{"formula": "Cs2CeCl6", "sg": "P-3m1", "xc": "r2SCAN+rVV10", "mean atomic volume [Å3/atom]": 31.7, "experiment": "volume = 32.48 Å³/atom (diffraction)"}
{"formula": "HgCdSe2", "sg": "P-4m2", "xc": "r2SCAN+rVV10", "mean atomic volume [Å3/atom]": 28.7}
{"formula": "tetragonal La2Ni4Ge3Sb", "sg": "P-4m2, no. 115", "xc": "r2SCAN", "mean atomic volume [Å3/atom]": 17.9}
{"formula": "orthorhombic PbTa2S4", "sg": "Pmc21, no. 26", "xc": "r2SCAN", "mean atomic volume [Å3/atom]": 21.1}
{"formula": "rhombohedral B2PSb", "sg": "R3m, no. 160", "case": "+1.5% uniaxial strain along [0001]", "xc": "PET-OMat-S+D3(BJ) (machine-learned potential)", "mean atomic volume [Å3/atom]": 14.8}
{"formula": "monoclinic NbOCl2Br", "sg": "C2/m, no. 12", "xc": "PET-OMAD-S+D3(BJ) (machine-learned potential)", "mean atomic volume [Å3/atom]": 22.3}
{"formula": "hexagonal Y3CrAl3Si2", "sg": "P-62m, no. 189", "xc": "r2SCAN", "mean atomic volume [Å3/atom]": 19.6}
{"formula": "Rb2CdF2Cl2", "sg": "I4/mmm", "case": "at 1.5 GPa", "xc": "HSE06", "mean atomic volume [Å3/atom]": 23.2}
{"formula": "monoclinic La6GeAs2Te3", "sg": "C2/m, no. 12", "xc": "r2SCAN+rVV10", "mean atomic volume [Å3/atom]": 31.8}
{"formula": "tetragonal Mg2Sc2Cu", "sg": "I4/mmm, no. 139", "xc": "HSE06", "mean atomic volume [Å3/atom]": 20.9}
{"formula": "monoclinic Y4SbAsSe2", "sg": "P2/m, no. 10", "xc": "r2SCAN+rVV10", "mean atomic volume [Å3/atom]": 25.4}
{"formula": "BeSiN2", "sg": "I-42d", "xc": "HSE06", "mean atomic volume [Å3/atom]": 8.6, "experiment": "BeSiN2 (Pna21): volume = 8.36 Å³/atom (diffraction)"}